K2O2 (Cmce): calculated and measured properties

Heat capacity at 300 K: calculated: PBEsol, quasi-harmonic to first order, at constant pressure 92 J/(K mol K2O2) | experiment: 22.91 cal/(mol K) (heat capacity, 298 K); 115 J/(mol K) (heat capacity, 298 K)
Highest zone-center phonon (calculated without LO-TO splitting): calculated: HSE06 894 cm⁻¹; r²SCAN 841 cm⁻¹; r2SCAN+rVV10 845 cm⁻¹ | experiment: 762 cm⁻¹ (powder, Raman)
Volume: calculated: HSE06 19.1 Å³/atom; PBE0 19.01 Å³/atom; HSEsol 18.22 Å³/atom; GGA-PBE 19.71 Å³/atom; PBE+D3 18.89 Å³/atom; r²SCAN 18.78 Å³/atom; vdW-DF3-opt2 18.61 Å³/atom; GGA-PBEsol 18.49 Å³/atom; MACE-MPA-0+D3(BJ) (machine-learned potential) 19.15 Å³/atom; LDA 17.26 Å³/atom; MS2 18.92 Å³/atom; revTPSS 19.22 Å³/atom; PET-OMat (a learned potential that was trained on PBE), at its own relaxed structure and not DFT's 19.75 Å³/atom; vdW-DF-cx 18.78 Å³/atom | experiment: 19.10 Å³/atom (diffraction)
Formation energy: calculated: vdW-DF2 -1.356 eV/atom; revPBE -0.925 eV/atom; PBE0 -1.04 eV/atom; SevenNet-0 (machine-learned potential) -1.093 eV/atom; HSE06 -1.026 eV/atom; r²SCAN -1.18 eV/atom; vdW-DF3-opt2 -1.238 eV/atom; LDA -1.338 eV/atom; GGA-PBEsol -1.115 eV/atom; optB86b-vdW -1.23 eV/atom; mBEEF -1.269 eV/atom; PBE+D3 -1.159 eV/atom; PET-OMat (a learned potential that was trained on PBE), at its own relaxed structure and not DFT's -1.065 eV/atom; SCAN -1.219 eV/atom | experiment: -495.8 kJ/mol, or -1.285 eV/atom (formation enthalpy, 298 K); -494.1 kJ/mol, or -1.28 eV/atom (formation enthalpy, 298.15 K)
Density: calculated: GGA-PBE 2.32 g/cm³; r²SCAN 2.44 g/cm³; r2SCAN+rVV10 2.48 g/cm³; HSE06 2.39 g/cm³ | experiment: 2.4 g/cm³